r²SCAN predicts that BaPt₂O₄ (#88) has an O quadrupolar coupling magnitude of 5.16 MHz and a highest pure quadrupole resonance frequency of oxygen of 1.52 MHz.
r2SCAN+U predicts that NiAl2TeO6 (C2/c) has an Al quadrupolar coupling magnitude of 6.23 MHz, a highest pure quadrupole resonance frequency of aluminum of 1.67 MHz, a principal EFG component Vzz at the Te site of -32.3 ×10²¹ V/m² and an EFG asymmetry parameter η at the Te site of 0.62.
r2SCAN+U+rVV10 gives C₁₂H₂₄Ca₂CoN₆O₂₄ (#2) a Co quadrupolar coupling magnitude of 172 MHz and a highest pure quadrupole resonance frequency of cobalt of 36.7 MHz.
r²SCAN predicts that Ca₂InGaS₅ (#36) has a Ga quadrupolar coupling magnitude of 16.6 MHz and a highest pure quadrupole resonance frequency of gallium of 8.86 MHz.
r²SCAN predicts that NdBi2O4I (P4/mmm) has an O quadrupolar coupling magnitude of 4.64 MHz, a highest pure quadrupole resonance frequency of oxygen of 1.27 MHz, a principal EFG component Vzz at the I site of 9.58 ×10²¹ V/m², an EFG asymmetry parameter η at the I site of 0.00, an I quadrupolar coupling magnitude of 159 MHz and a highest pure quadrupole resonance frequency of iodine of 47.8 MHz.
r2SCAN+U+rVV10 gives CsKCoCl₄ (#11) a K quadrupolar coupling magnitude of 1.90 MHz, a highest pure quadrupole resonance frequency of potassium of 1.08 MHz, a principal EFG component Vzz at the Co site of 0.80 ×10²¹ V/m², an EFG asymmetry parameter η at the Co site of 0.50, a Co quadrupolar coupling magnitude of 8.13 MHz and a highest pure quadrupole resonance frequency of cobalt of 1.70 MHz.
r²SCAN gives Sr₂Rh₄PdSb₃ (#115) a Pd quadrupolar coupling magnitude of 4.07 MHz and a highest pure quadrupole resonance frequency of palladium of 1.22 MHz.
r2SCAN+rVV10 predicts that K4Na2BiSb (P-6m2) has a Sb quadrupolar coupling magnitude of 0.153 MHz and a highest pure quadrupole resonance frequency of antimony of 0.046 MHz.
r²SCAN predicts that Ba2PdGa7 (P-4m2) has a Pd quadrupolar coupling magnitude of 60.5 MHz and a highest pure quadrupole resonance frequency of palladium of 18.2 MHz.
Measurements on MgSO4 (Cmcm) find a quadrupole coupling of 2.14 MHz (for S, for ³³S, by solid-state NMR). r²SCAN gives beta-MgSO₄ a S quadrupolar coupling magnitude of 1.57 MHz and a highest pure quadrupole resonance frequency of sulfur of 0.806 MHz.
r2SCAN+rVV10 gives NaClO₂·3H₂O (#2) a Cl quadrupolar coupling magnitude of 104 MHz and a highest pure quadrupole resonance frequency of chlorine of 54.1 MHz.
r²SCAN predicts that ScTiNi (#62) has a Ti quadrupolar coupling magnitude of 15.0 MHz, a highest pure quadrupole resonance frequency of titanium of 3.19 MHz, a principal EFG component Vzz at the Ni site of 5.73 ×10²¹ V/m², an EFG asymmetry parameter η at the Ni site of 0.15, a Ni quadrupolar coupling magnitude of 22.5 MHz and a highest pure quadrupole resonance frequency of nickel of 11.3 MHz.
r²SCAN gives SrPd2Si2 (Fddd) a Pd quadrupolar coupling magnitude of 73.2 MHz, a highest pure quadrupole resonance frequency of palladium of 19.7 MHz, a principal EFG component Vzz at the Si site of 5.36 ×10²¹ V/m² and an EFG asymmetry parameter η at the Si site of 0.31.
r²SCAN gives NiAsTe (#14) an As quadrupolar coupling magnitude of 131 MHz, a highest pure quadrupole resonance frequency of arsenic of 66.0 MHz, a principal EFG component Vzz at the Te site of -15.5 ×10²¹ V/m² and an EFG asymmetry parameter η at the Te site of 0.86.
r²SCAN gives BaPd3In2 (Cmcm) an In quadrupolar coupling magnitude of 93.4 MHz and a highest pure quadrupole resonance frequency of indium of 15.4 MHz.
r²SCAN predicts that BaBe2(PO4)2 (P-3m1) has a Be quadrupolar coupling magnitude of 0.010 MHz, a highest pure quadrupole resonance frequency of beryllium of 0.005 MHz, a principal EFG component Vzz at the P site of -0.59 ×10²¹ V/m² and an EFG asymmetry parameter η at the P site of 0.00.
r²SCAN gives NH₄ScAs₂O₇ (#14) a Sc quadrupolar coupling magnitude of 7.13 MHz and a highest pure quadrupole resonance frequency of scandium of 1.50 MHz.
r²SCAN predicts that ZrTiZn₁₇ (#160) has a Ti quadrupolar coupling magnitude of 7.96 MHz and a highest pure quadrupole resonance frequency of titanium of 1.71 MHz.
r²SCAN gives ThPd₂Ge₂ (#139) a Pd quadrupolar coupling magnitude of 10.2 MHz, a highest pure quadrupole resonance frequency of palladium of 3.06 MHz, a principal EFG component Vzz at the Ge site of 5.59 ×10²¹ V/m², an EFG asymmetry parameter η at the Ge site of 0.00, a Ge quadrupolar coupling magnitude of 26.5 MHz and a highest pure quadrupole resonance frequency of germanium of 4.42 MHz.
r²SCAN predicts that Sc₃ZrRu (#12) has a Ru quadrupolar coupling magnitude of 59.7 MHz and a highest pure quadrupole resonance frequency of ruthenium of 17.2 MHz.
r2SCAN+rVV10 predicts that Cs₂BiInCl₆ (#14) has a Bi quadrupolar coupling magnitude of 18.5 MHz, a highest pure quadrupole resonance frequency of bismuth of 3.05 MHz, a principal EFG component Vzz at the In site of 0.98 ×10²¹ V/m², an EFG asymmetry parameter η at the In site of 0.34, an In quadrupolar coupling magnitude of 18.3 MHz and a highest pure quadrupole resonance frequency of indium of 3.03 MHz.
r²SCAN gives ScAg₈Zn₄ (#139) a Zn quadrupolar coupling magnitude of 6.68 MHz and a highest pure quadrupole resonance frequency of zinc of 1.99 MHz.
r²SCAN gives Ba₂Au₃Zn₄Ga (#115) a Ga quadrupolar coupling magnitude of 22.9 MHz and a highest pure quadrupole resonance frequency of gallium of 11.5 MHz.
r2SCAN+rVV10 predicts that CsAuS₂ (#127) has a S quadrupolar coupling magnitude of 29.6 MHz and a highest pure quadrupole resonance frequency of sulfur of 14.9 MHz.